NbSe2 (space group R-3m, No. 166); r2SCAN+D3(BJ); density of states within about 0.4 eV of the Fermi level 0.524 states/eV per atom
Hf7PdN8 (space group Cm, No. 8), near configuration; DFT-PBEsol; density of states within about 0.4 eV of the Fermi level 0.235 states/eV per atom
Ta5Mo (space group P2/m, No. 10); DFT-r2SCAN; density of states within about 0.4 eV of the Fermi level 1.080 states/eV per atom
In5NAs3Sb (space group Cm, No. 8); optB88-vdW; density of states within about 0.4 eV of the Fermi level 0.103 states/eV per atom
Cd6SnS3Se4 (space group Cm, No. 8); r2SCAN-L; density of states within about 0.4 eV of the Fermi level 0.055 states/eV per atom
Sr2Au6Zn3 (space group R-3c, No. 167), neutral Sr vacancy, 44-atom simulation cell; DFT-r2SCAN; density of states within about 0.4 eV of the Fermi level 0.329 states/eV per atom
Nb2Rh9Zn (space group P4/mmm, No. 123); WC; density of states within about 0.4 eV of the Fermi level 0.872 states/eV per atom
ordered Ba0.5Sr0.5Cd (space group R3m, No. 160); DFT-PBEsol; density of states within about 0.4 eV of the Fermi level 0.931 states/eV per atom
Ti2Co3NiSi4 (space group C222, No. 21); r2SCAN+rVV10; density of states within about 0.4 eV of the Fermi level 0.600 states/eV per atom
Hf3Ti4N7 (space group R-3m, No. 166), H at the N position (site 4 of 4), 4.76% H doping; r2SCAN-L; density of states within about 0.4 eV of the Fermi level 0.380 states/eV per atom
VMoSb4 (space group Cm, No. 8), W at the Mo position, substituted fraction x = 1/6; mBEEF; density of states within about 0.4 eV of the Fermi level 0.491 states/eV per atom
Ta2W2S5Se3 (space group P3m1, No. 156); rev-vdW-DF2; density of states within about 0.4 eV of the Fermi level 0.351 states/eV per atom
NiPtAg4Cu10 (space group Pm, No. 6), uniaxial strain ∥ [001]: +1.5%; DFT-r2SCAN; density of states within about 0.4 eV of the Fermi level 0.372 states/eV per atom; energy relative to the unstrained cell 1.545 meV/atom; uniaxial stress, positive in tension 2.604 GPa
V3Pd7 (space group C2/m), spins ferromagnetic; DFT-PBEsol; density of states within about 0.4 eV of the Fermi level 1.078 states/eV per atom; spin polarisation near the Fermi level 26.42 %; largest spin moment on one atom 1.039 μB
YPt2Cu (space group P4/mmm, No. 123), neutral Pt vacancy, 32-atom simulation cell; DFT-r2SCAN (remark: doubtful); density of states within about 0.4 eV of the Fermi level 0.212 states/eV per atom
MgNiPtIn (space group P4/mmm, No. 123); r2SCAN-L; density of states within about 0.4 eV of the Fermi level 0.406 states/eV per atom
Sn2Mo2S7Te (space group Cm, No. 8), Nb at the Mo position, substituted fraction x = 1/6; DFT-r2SCAN; density of states within about 0.4 eV of the Fermi level 0.368 states/eV per atom
La2AgIn3 (space group P3m1, No. 156), neutral In-on-Ag antisite defect, 36-atom simulation cell; HSE12s; density of states within about 0.4 eV of the Fermi level 0.377 states/eV per atom
SrPt4B (space group P6/mmm, No. 191); BLYP; density of states within about 0.4 eV of the Fermi level 0.502 states/eV per atom
ZrMoSi (space group Pnma, No. 62); DFT-PBEsol; density of states within about 0.4 eV of the Fermi level 0.474 states/eV per atom
SrOsFeO6 (space group P-31m, No. 162); DFT-PBEsol (remark: not the ground state); density of states within about 0.4 eV of the Fermi level 0.452 states/eV per atom; spin polarisation near the Fermi level -22.89 %; largest spin moment on one atom 2.158 μB
CrPt3 (space group I4/mmm, No. 139), parallel spin alignment; DFT-PBEsol; density of states within about 0.4 eV of the Fermi level 1.089 states/eV per atom; spin polarisation near the Fermi level 44.20 %; largest spin moment on one atom 2.195 μB [lab value: CrPt3 (Pm-3m): ordered moment = 2.88 μB (for Cr, polarized neutron diffraction)]
La2Cu2GeSn (space group P-6m2, No. 187); DFT-r2SCAN; density of states within about 0.4 eV of the Fermi level 0.427 states/eV per atom
TaNbW2B2 (space group Pm); DFT-HSE06; density of states within about 0.4 eV of the Fermi level 0.270 states/eV per atom